Comparing methods with experiment: entropy at 300 K

zircon-type LuPO4 (I41/amd)
- calculated, DFT-PBEsol: 99.42 J/(K mol LuPO4)
- calculated, PET-OMAD-S (machine-learned potential): 110.9 J/(K mol LuPO4)
- calculated, DFT-r2SCAN: 96 J/(K mol LuPO4)
- experiment: 99.72 J/(mol K) (standard entropy, 298.15 K, adiabatic calorimetry)

NaHg2 (P6/mmm)
- calculated, DFT-PBEsol: 158.8 J/(K mol NaHg2)
- experiment: 42 cal/(mol K) (standard entropy, 298 K)

NbO (Pm-3m)
- calculated, DFT-PBEsol: 39.58 J/(K mol NbO)
- calculated, PET-OMAD-S (machine-learned potential): 42.98 J/(K mol NbO)
- experiment: 50 J/(mol K) (standard entropy, 298 K)

AlB2-type TiB2 (P6/mmm)
- calculated, DFT-PBE: 27.94 J/(K mol TiB2)
- calculated, DFT-PBEsol: 26.92 J/(K mol TiB2)
- calculated, DFT-r2SCAN: 27.59 J/(K mol TiB2)
- calculated, PET-OMAD-S (machine-learned potential): 27.93 J/(K mol TiB2)
- experiment: 28.5 J/(mol K) (standard entropy, 298.15 K)

AgGaTe2 (I-42d)
- calculated, DFT-r2SCAN: 179 J/(K mol AgGaTe2)
- calculated, PET-OMAD-S (machine-learned potential): 177.9 J/(K mol AgGaTe2)
- calculated, DFT-PBEsol: 177.4 J/(K mol AgGaTe2)
- experiment: 186.8 J/(mol K) (standard entropy, 298 K, EMF)

alpha-Ta
- calculated, PET-OMAD-S (machine-learned potential): 43.29 J/(K mol Ta)
- calculated, DFT-PBEsol: 41.24 J/(K mol Ta)
- calculated, DFT-PBE: 41.97 J/(K mol Ta)
- experiment: 41.5 J/(mol K) (standard entropy, 298.15 K, evaluated compilation)

Li2SiO3 (Cmc21)
- calculated, DFT-PBEsol: 79.8 J/(K mol Li2SiO3)
- calculated, PET-OMAD-S (machine-learned potential): 80.64 J/(K mol Li2SiO3)
- experiment: 79.8 J/(mol K) (standard entropy, 298.15 K, evaluated compilation)
- experiment: 80.3 J/(mol K) (standard entropy, orthorhombic, 298.15 K)

tetragonal KHF2
- calculated, PET-OMAD-S (machine-learned potential): 105.3 J/(K mol KHF2)
- calculated, DFT-PBEsol: 102.6 J/(K mol KHF2)
- experiment: 104.3 J/(mol K) (standard entropy, 298.15 K, evaluated compilation)
- experiment: 105 J/(mol K) (standard entropy, tetragonal)